First-principles data

* Mg3Ga2Se6 [R3, rhombohedral], free holes: r²SCAN+SOC Seebeck coefficient at 600 K (doping 1e+18 per cm³) 690 μV/K, Seebeck coefficient at 600 K (doping 1e+19 per cm³) 492 μV/K, Seebeck coefficient at 600 K (doping 1e+20 per cm³) 295 μV/K, Seebeck coefficient at 600 K (doping 1e+21 per cm³) 106 μV/K
* Bi2Ge3O9 [P63/m], H substituting for O (next to 1 Ge), 1 in 18: r2SCAN net spin moment of the cell 1 μB, largest spin moment on one atom 0.152 μB
* wurtzite-stannite Cu2CdGeS4: PET-OMAD-S (machine-learned potential) volume 19.3 Å³ per atom [measured: volume 19.85 Å³/atom (diffraction)]
* Nb6VPt [Pm-3, cubic]: SG4 density of states within about 0.2 eV of the Fermi level 1.318 states/eV per atom
* Ag2In [Cmcm, orthorhombic]: r2SCAN bulk modulus 84 GPa
* Na4CoCr3O8 [C2/m, monoclinic]: r²SCAN+U magnetisation 0.22 T
* KGaCl4 [Pnma, orthorhombic]: r²SCAN+SOC valence spin splitting 0.00 meV, valence spin splitting coefficient α 0.00 eV Å, conduction spin splitting 0.00 meV, conduction spin splitting coefficient α 0.00 eV Å
* PrAu2In4 [Pnma, orthorhombic]: r2SCAN density 10.16 g/cm³, energy above competing phases 8 meV/atom, states at Fermi level 0.28 per eV per atom
* BaCoGe2 [Cmcm]: r2SCAN calculated band gap 0.00 eV
* VI5 [P-1], at 6 GPa: rev-vdW-DF2 lattice constant a 6.371 Å, lattice constant b 6.907 Å, lattice constant c 9.403 Å, density 6.627 g/cm³, mean distance to the nearest neighbour 2.595 Å, mean distance from the V site to its 6 nearest neighbours 2.622 Å
* YBeSi2 [Cmcm], (131) surface: r²SCAN+rVV10 work function 4.05 eV
* Ti8Si [I4/mmm, tetragonal]: r2SCAN resistivity times mean free path along worst axis 12.8 ×10⁻¹⁶ Ω m²
* Sr3MnNb2O9 [P-3m1, trigonal]: r²SCAN+U calculated least direct gap 1.58 eV
* Ca2Ag3AuGa4 [P-4m2]: r2SCAN colour CIELAB (L*) 90, colour CIELAB (a*) -3, colour CIELAB (b*) 9, colour CIELAB (C*) 9
* V5Ni [P2/m], +1% biaxial strain in the (001) plane: PET-OMat-S (machine-learned potential) lowest optical phonon at the zone centre (negative if imaginary) 147.1 cm⁻¹
* ZnTiBr6 [R-3, rhombohedral]: r2SCAN energy of formation -1.25 eV per atom